Computed values

CaLa₂Au₆ in P6/mmm, No. 191 / r2SCAN / NN Au–Au separation 2.72 angstrom / Ca–Au nearest-neighbor distance 3.29 angstrom / La–Au nearest-neighbor distance 3.30 angstrom
YGe₃ in Cmcm, No. 63 / WC / density of states within about 0.2 eV of the Fermi energy 0.311 states/eV per atom
Pt8Al21 in I41/a / PBEsol / density of states within about 0.4 eV of the Fermi energy 0.211 states/eV per atom
Mg₃LiAg₂ in P4/mmm, No. 123 / SCAN / density of states within about 0.2 eV of the Fermi energy 0.299 states/eV per atom
Ca2Pd3Ge in R-3m, (0001) surface, ending in Ge over Ca and, on the other side, ending in Ca over 3 Pd / r2SCAN / avg. surface energy γ_s 1.05 J/m² / azimuthally averaged mean surface stress (tensile > 0) 2.3 N/m
SrTi₄(AsO₄)₆ in R3̄, No. 148 / r2SCAN / one-dimensional rms displacement of Sr atoms at 298 K 0.169 angstrom / one-dimensional rms displacement of Ti atoms at 298 K 0.076 angstrom / one-dimensional rms displacement of As atoms at 298 K 0.076 angstrom / one-dimensional rms displacement of O atoms at 298 K 0.115 angstrom
Mg6Cu16Si7-type Hf₆Ni₁₆Ge₇ / r2SCAN / R at λ = 450 nm 48 % / R at λ = 550 nm 54 % / R at λ = 633 nm 58 % / R at λ = 650 nm 58 %
AgSbO3 in Fd-3m / r2SCAN / ratio of bulk modulus to shear modulus 2.00 / longitudinal speed of sound 6.05 km/s / shear-wave speed c_s 3.32 km/s / mean sound speed 3.70 km/s / Debye temperature T_D 461 K / minimum lattice thermal conductivity 1.2 W m⁻¹ K⁻¹
CaIrSn₃ in I4mm, No. 107 / r2SCAN / σ_abs/V for a small spherical nanoparticle in water at λ = 400–700 nm 17 μm²/μm³ / σ_abs/V for a small spherical nanoparticle in water at λ = 700–1350 nm 4.6 μm²/μm³
Al₂TeSe₄ in I4/m, No. 87, at 300 K / r²SCAN+rVV10 / phonon frequency below which 50% of the heat is carried 43 cm^-1 / phonon frequency below which 90% of the heat is carried 129 cm^-1
MgMoO4·H2O in P-1, F on O's site, site 2i at 0.14 0.63 0.83, in the growth that favours it most / r²SCAN with HSE06 band edges / defect formation energy of the +1 charge state for E_F at the valence band edge -2.04 eV / defect formation energy of the 0 charge state for E_F at the valence band edge 1.96 eV / defect formation energy of the -1 charge state for E_F at the valence band edge 7.69 eV
Ag₂CuPuO₆ in C2/m, No. 12 / r²SCAN+U / cell volume per atom 13.2 Å³ per atom
Zr4Au3In in P4/mmm, neutral Au vacancy (site 2 of 3), 32-atom cell, from the pure elements / HSE06 (remark: doubtful: it includes the strain energy of another functional's geometry) / formation enthalpy 2.75 eV
Bi₄Ni₃S₉ in C2/m, No. 12 / r²SCAN+rVV10 / crystal density 6.50 g/cm3 / cohesive energy (E_coh) 3.71 eV atom⁻¹
beryllium chloride (BeCl₂) in I4̄3m, No. 217 / PBE0 / static relative permittivity 3.5
MnTi₄S₈ in C2/m, No. 12 / r2SCAN / formation enthalpy -1.49 eV atom⁻¹
amorphous Ta₀.₂₈₅₇O₀.₇₁₄₃, Bi-on-Ta substitution, mean over sites / HSE06 (remark: this method failed its lab check; a learned potential made the glass) / (0/-1) thermodynamic transition level above the valence band edge 2.25 eV / (0/-1) thermodynamic transition level below the conduction band edge 2.64 eV / (-1/-2) thermodynamic transition level above the valence band edge 1.36 eV / (-1/-2) thermodynamic transition level below the conduction band edge 3.52 eV / (0/-2) thermodynamic transition level above the valence band edge 1.80 eV / (0/-2) thermodynamic transition level below the conduction band edge 3.08 eV
TiTaZn₂ in P4/mmm, No. 123 / r2SCAN / cell volume per atom 15.5 Å³ per atom
Sc₂MgN in P6₃/mmc, No. 194, (0001) slab / RPBE (remark: on the Sc side of (0001), nearest to Sc) / dissociative adsorption barrier of gas-phase H₂ (RPBE) 0.16 eV / RPBE transition-state energy for H₂ dissociation 0.16 eV / dissociative chemisorption energy of H₂ with fragments on neighbouring sites at the RPBE level -1.98 eV
V₃NiC in P2₁/m, No. 11 / r2SCAN / ⟨q_Bader⟩(V) 0.92 e / ⟨q_Bader⟩(Ni) -0.89 e / ⟨q_Bader⟩(C) -1.87 e
CaSn₄Te₅ in I4/mmm, No. 139, (110) slab, top layer CaSn₄Te₅, then CaSn₄Te₅, from the bulk band edges / HSE06 / surface EA 3.48 eV
beryllium diphosphide (BeP₂) in P2₁/c, No. 14 / HSE06 / calculated smallest direct gap 1.76 eV / calculated energy gap including spin-orbit interaction 1.72 eV
MoPt9Al2 in P4/mmm / r2SCAN / bulk modulus K 254 GPa
CsRbGeO₃ in C2/m, No. 12 / r2SCAN / Ge–O nearest-neighbor distance 1.72 angstrom / Rb–O nearest-neighbor distance 2.83 angstrom / Cs–O nearest-neighbor distance 3.02 angstrom
Ag6SbAsS6 in R3 / r²SCAN + spin-orbit coupling / intrinsic carrier density at 600 K 3.2e+14 cm^-3 / intrinsic carrier density at 900 K 3.8e+16 cm^-3
LaYMn₄Si₄ in P4/mmm, No. 123, (103) slab / r2SCAN / vacuum work function 3.74 eV
Pt in Fm-3m / r2SCAN / cell volume per atom 15.3 Å³ per atom [experiment: volume = 15.09 Å³/atom (diffraction)]
CaAu2InGa in P4/nmm / r2SCAN / R at λ = 450 nm 61 % / R at λ = 550 nm 75 % / R at λ = 633 nm 73 % / R at λ = 650 nm 73 %
MoS₂ monolayer/TaS₂ / r²SCAN+rVV10 with HSE06 band edges (remark: this method failed a lab check: a barrier's change between two contacts, against spectra) / electron injection barrier 1.716 eV / hole injection barrier 0.362 eV
SrLaSi3 in Cmcm, neutral Si vacancy (site 2 of 3), 30-atom cell, from the pure elements / PBEsol / formation enthalpy 0.27 eV
HfZrAgAu in P4mm, No. 99 / r2SCAN / (V_xx − V_yy)/V_zz at the Hf site 0.00 / V_zz at the Zr nucleus 4.78 ×10²¹ V/m² / (V_xx − V_yy)/V_zz at the Zr site 0.00
Sc₂Rh₄ZnGa in P4/mmm, No. 123 / PBEsol / formation enthalpy -0.88 eV atom⁻¹